## AlBiO₆Rh (P-31c)
DFT (r2SCAN) results
bulk modulus: 150 GPa

## CoFeNi (I4mm)
DFT (r2SCAN) results
log moment slope with log volume: 0.51
hydrostatic bulk modulus: 201 GPa
expt.: CoFeNi (alloy, Fm-3m): bulk modulus = 177 GPa (from single-crystal sound velocities)